Within DFT (LDA), half-Heusler PtTiGe [No. 216] is found to have a volume per atom of 16.9 Å³ per atom.

Within DFT-PBE, α-Zr [P63/mmc] is found to have a volume per atom of 23.3 Å³ per atom. Measurements on Zr (P63/mmc) find a volume of 23.28 Å³/atom (diffraction).

α-trimagnesium diantimonide (under 2 GPa pressure) was studied in DFT-PBEsol, where its volume per atom equals 24.8 Å³ per atom. Experiment gives Mg3Sb2 (P-3m1) at ambient pressure a volume of 26.18 Å³/atom (diffraction).

hcp yttrium [No. 194] ((0001) plane strained biaxially by +1%) was studied in DFT (r2SCAN), where its volume per atom equals 34.0 Å³ per atom. Experimentally, unstrained Y (P63/mmc) has a volume of 33.01 Å³/atom (diffraction).

Within DFT (r2SCAN), sodium trifluorozincate [No. 62] is found to have a volume per atom of 11.6 Å³ per atom. As measured, it has a volume of 11.72 Å³/atom (293 K, diffraction).

Within DFT (r2SCAN), Co2KSe2 [No. 139] is found to have a volume per atom of 20.8 Å³ per atom.

Within DFT (r2SCAN), FePt2Cu [P4/mmm] is found to have a volume per atom of 13.7 Å³ per atom.

Within vdW-DF-cx, B4 zinc monoxide (+1.5% uniaxial strain parallel to [0001]) is found to have a volume per atom of 12.0 Å³ per atom. When unstrained ZnO (P63mc) is measured, the volume is 11.90 Å³/atom (298 K, diffraction).

Within PW91, wurtzite zinc monosulfide [No. 186] (initialized in the wurtzite phase) is found to have a volume per atom of 20.5 Å³ per atom. When it is measured, the volume is 19.81 Å³/atom (diffraction).

Within r2SCAN+rVV10, He2NiO2 [No. 166] is found to have a volume per atom of 12.5 Å³ per atom.

Sr3PbN [Pnma] was studied in DFT (r2SCAN), where its volume per atom equals 29.8 Å³ per atom.

kotulskite (palladium monotelluride) was studied in PET-OMat-S (machine-learned potential), where its volume per atom equals 22.0 Å³ per atom. Experiment gives it a volume of 21.17 Å³/atom (diffraction).

Within DFT (LDA), TiCoSi [Pnma] (-3% uniaxial strain along [010]) is found to have a volume per atom of 12.2 Å³ per atom.

Within PET-OMAD-S (machine-learned potential), vacancy-ordered double perovskite Rb2ZrCl6 [Fm-3m] is found to have a volume per atom of 28.7 Å³ per atom. Experiment gives it a volume of 29.29 Å³/atom (diffraction).

AgLaO3 [No. 57] was studied in DFT (r2SCAN), where its volume per atom equals 15.0 Å³ per atom.

Bi2Os [No. 58] was studied in hybrid DFT (HSE06), where its volume per atom equals 23.7 Å³ per atom.

Within DFT-PBEsol, palladium ditelluride [No. 164] (under 2 GPa pressure) is found to have a volume per atom of 23.3 Å³ per atom. When PdTe2 (P-3m1) at ambient pressure is measured, the volume is 23.90 Å³/atom (113 K, diffraction).

potassium monophosphide [No. 19] was studied in r2SCAN+rVV10, where its volume per atom equals 27.2 Å³ per atom. Measurements on it find a volume of 27.59 Å³/atom (diffraction).

Within r2SCANh, MoSb2O6 [No. 2] is found to have a volume per atom of 14.3 Å³ per atom. When it is measured, the volume is 14.05 Å³/atom (diffraction).

Bi2Mg2Ca [No. 164] was studied in PBEsol+D3(BJ), where its volume per atom equals 28.0 Å³ per atom. In the lab, Bi2Mg2Ca (P-3m1) shows a volume of 29.76 Å³/atom (diffraction).

InSn2Cl5 [I4/mcm] was studied in DFT (r2SCAN), where its volume per atom equals 28.5 Å³ per atom.

Within DFT (r2SCAN), RhHfGe [No. 62] is found to have a volume per atom of 16.3 Å³ per atom.

Fe2SrO4 [No. 36] was studied in hybrid DFT (HSE06), where its volume per atom equals 14.3 Å³ per atom. In experiments on Fe2SrO4 (P21/c), the volume is 14.32 Å³/atom (diffraction).

Within DFT (r2SCAN), Mn2NaSbTe [No. 109] is found to have a volume per atom of 27.6 Å³ per atom.

Within DFT (r2SCAN), epsilon-TiH2 [I4/mmm] is found to have a volume per atom of 7.1 Å³ per atom. Experiment gives it a volume of 7.25 Å³/atom (diffraction).

Within DFT (LDA), YScIn2N4 [R-3m] is found to have a volume per atom of 12.3 Å³ per atom.

HfU3N4 [No. 139] was studied in DFT (r2SCAN), where its volume per atom equals 13.8 Å³ per atom.

Within DFT (r2SCAN), NaCsSiO3 [No. 69] is found to have a volume per atom of 17.9 Å³ per atom.

Within DFT-PBE, LiNaC2 [No. 44] ((010) plane strained biaxially by +2%) is found to have a volume per atom of 15.9 Å³ per atom.

zinc-blende gallium monoarsenide [No. 216] ((111) plane strained biaxially by -4.5%) was studied in GFN1-xTB (tight binding), where its volume per atom equals 22.6 Å³ per atom. When unstrained GaAs (F-43m) is measured, the volume is 22.59 Å³/atom (diffraction).

Tl2HgBr4 [P21] was studied in r2SCAN+rVV10, where its volume per atom equals 33.8 Å³ per atom.

Within DFT (r2SCAN), Zn18Ta5 [No. 123] is found to have a volume per atom of 14.8 Å³ per atom.